crystal, symmetry, system, functional, result, observed
body-centered cubic Nb, -, -, "PBEsol, at 300 K with vibrations, on the crystal relaxed again in that", volume 17.6 Å³ per atom, volume 18.56 Å³/atom (diffraction)
TiCdNa₂O₄, "I4̄, No. 82", "N(O) center, 1 out of 16", DFT (r2SCAN), net spin moment of the cell 1 μB; largest spin moment on one atom 0.688 μB, -
AlPt₆Cr, "P4/mmm, No. 123", -, DFT (r2SCAN), colour CIELAB (L*) 82; colour CIELAB (a*) 2; colour CIELAB (b*) -2; colour CIELAB (C*) 3, -
AgLaBaSeS₂, "Cmcm, No. 63", holes in the valence band, HSE06 + spin-orbit coupling, "highest power factor over relaxation time (with a coefficient of at least 100 microvolt per K, 300 K) 6.5 ×10¹⁰ W/(m K² s)", -